First-principles data

Q: What does r²SCAN give for a (10-1) slab of copper gold selenide CuAuSe4 (P2_1/m, no. 11) (Se termination above 2 Se, from the bulk band edges)?
A: The surface electron affinity is 5.05 eV.

Task: estimate the HSE06 result for a (11-20) slab of lanthanum scandium oxide La3ScO6 (R-3, no. 148) (a half-occupied layer of La termination above O, from the bulk band edges).
Answer: surface electron affinity -1.69 eV

Q: What does r2SCAN+rVV10 give for a C2H3CuN4S(101) slab (P2_1/c, no. 14) (H (out of NH) termination above H (out of NH), C (out of CHS), HS (out of CHS), N (out of NH), CuCN, N, N (out of NH) and NH, from the bulk band edges)?
A: The surface electron affinity is 2.15 eV.

Task: estimate the HSE06 result for a (010) slab of zinc oxide ZnO (Pbca, no. 61) (film thickness 9.6 Å).
Answer: surface electron affinity 3.95 eV
As measured, ZnO (P63mc) has a surface electron affinity of 4.17 eV (conduction band minimum relative to vacuum).

Q: What does HSE06 give for the (01-111) surface of rhombohedral Sb2Se3 (R-3m) (ending in Se (out of SbSe) over Sb (out of SbSe) and Se, from the bulk band edges)?
A: The surface electron affinity is 4.41 eV.
When Sb2Se3 (Pnma) is measured, the surface electron affinity is 4.15 eV.

Q: What does HSE06 give for a (010) slab of yttrium zirconium selenide YZrSe3 (P2_1/m, no. 11) (film thickness 3.8 Å)?
A: The surface electron affinity is 3.95 eV.

Task: estimate the r²SCAN result for the (100) surface of AgV3O8 (P21/m) (ending in O over V, from the bulk band edges).
Answer: surface electron affinity 5.60 eV

Task: estimate the HSE06 result for a SnGeTe2(0001) slab (R-3m, no. 166) (a half-occupied layer of Ge termination above Te, from the bulk band edges).
Answer: surface electron affinity 3.82 eV

Q: What does r2SCAN+rVV10 give for an α-SnSe(100) slab (Pnma, no. 62) (Sn termination above Se, from the bulk band edges)?
A: The surface electron affinity is 3.76 eV.
In the lab, it shows a surface electron affinity of 4.03 eV (orthorhombic (GeS-type, Pnma), (100) face, photoemission plus optical absorption).

Task: estimate the HSE06 result for a (101) slab of niobium vanadium oxide NbVO5 (P4/nmm, no. 129) (O termination above O and O, from the bulk band edges).
Answer: surface electron affinity 6.42 eV

Q: What does r²SCAN give for a half-Heusler LiAlSi(100) slab (LiAl termination above Si, from the bulk band edges)?
A: The surface electron affinity is 3.03 eV.

Task: estimate the PBEsol result for a (110) surface slab of magnesium carbide MgC2 (approximately 14 Å thick, with Ge on the outermost C sites).
Answer: electron affinity 4.03 eV

Q: What does r²SCAN give for a Ba3B6O11F2(001) slab (P2_1, no. 4) (BaO termination above BO, from the bulk band edges)?
A: The surface electron affinity is -0.35 eV.

Q: What does HSE06 give for a Bi2Cu2O2TeS(102) slab (P4mm, no. 99) (Cu termination above O and S, from the bulk band edges)?
A: The surface electron affinity is 4.01 eV.

Q: What does PBEsol give for an In2GaAsSb2(100) slab (I-4m2, no. 119) (film thickness 8.8 Å)?
A: The surface electron affinity is 4.03 eV.

Q: What does PBEsol give for a (11-20) slab of rubidium niobium chloride RbNbCl6 (R-3, no. 148) (film thickness 9.4 Å)?
A: The surface electron affinity is 5.17 eV.

Q: What does HSE06 give for a (101) slab of barium manganese sulfide Ba2MnS3 (Pnma, no. 62) (Mn termination above 2 S, from the bulk band edges)?
A: The surface electron affinity is 2.58 eV.

Task: estimate the HSE06 result for the (01-11) surface of Er2O2Se (P-3m1) (ending in O over Er, from the bulk band edges) (remark: 4f levels left out).
Answer: surface electron affinity 2.30 eV

Q: What does HSE06 give for a (001) slab of sodium manganese fluoride NaMnF4 (P2_1/c, no. 14) (F termination above F and NaMn, from the bulk band edges)?
A: The surface electron affinity is 4.34 eV.

Q: What does HSE06 give for the (110) surface of Rb2PtAs2 (Cmcm) (ending in Rb over As and Rb, from the bulk band edges) (remark: The ionisation energy lies outside the usual range, so it may be wrong)?
A: The surface electron affinity is 0.80 eV.

Task: estimate the HSE06 result for a ZnGeAsP(110) slab (Cc, no. 9) (a half-occupied layer of As termination above Zn, As and Ge, from the bulk band edges).
Answer: surface electron affinity 3.12 eV

Task: estimate the LDA result for a (110) slab of magnesium zinc oxide MgZn2O3 (C222_1, no. 20) (film thickness 8.6 Å).
Answer: surface electron affinity 5.11 eV

Q: What does r2SCAN+rVV10 give for a LuPO4(001) slab (I4_1/a, no. 88) (film thickness 5.5 Å)?
A: The surface electron affinity is 2.19 eV.

Task: estimate the r2SCAN+rVV10 result for a CoPSe(001) slab (P2_13, no. 198) (film thickness 8.3 Å).
Answer: surface electron affinity 4.90 eV

Q: What does r²SCAN give for a BaCa(CO3)2(10-1) slab (P2_1/m, no. 11) (O termination above BaCO, from the bulk band edges)?
A: The surface electron affinity is 0.41 eV.

Task: estimate the HSE06 result for a SrAlSiH(11-20) slab (P3m1, no. 156) (film thickness 4.2 Å).
Answer: surface electron affinity 2.96 eV

Task: estimate the r2SCAN+rVV10 result for a C30H26Cu3N4O10(010) slab (P-1, no. 2) (H (out of 4 H) termination above a half-occupied layer of H, C, C, a half-occupied layer of H, C, 3 H (out of 4 H) and C, from the bulk band edges).
Answer: surface electron affinity 3.67 eV

Task: estimate the HSE06 result for a Pb3S2Se(010) slab (Immm, no. 71) (film thickness 12.0 Å).
Answer: surface electron affinity 2.96 eV

Task: estimate the HSE06 result for a (210) slab of sodium hydride NaH (Fm-3m, no. 225) (NaH termination above NaH, from the bulk band edges).
Answer: surface electron affinity 0.18 eV

Q: What does HSE06 give for a (001) slab of magnesium zirconium titanium oxide MgZrTiO5 (C2/m, no. 12) (film thickness 10.2 Å)?
A: The surface electron affinity is 3.12 eV.

Task: estimate the HSE06 result for an In8As7P(110) slab (F-43m, no. 216) (In4As4 termination above In4As3P, from the bulk band edges).
Answer: surface electron affinity 4.72 eV

Q: What does r2SCAN+U give for a Fe7(PO4)6(01-1) slab (P-1, no. 2) (O (out of FeO) termination above a half-occupied layer of O, Fe (out of FeO) and PO2, from the bulk band edges)?
A: The surface electron affinity is 5.32 eV.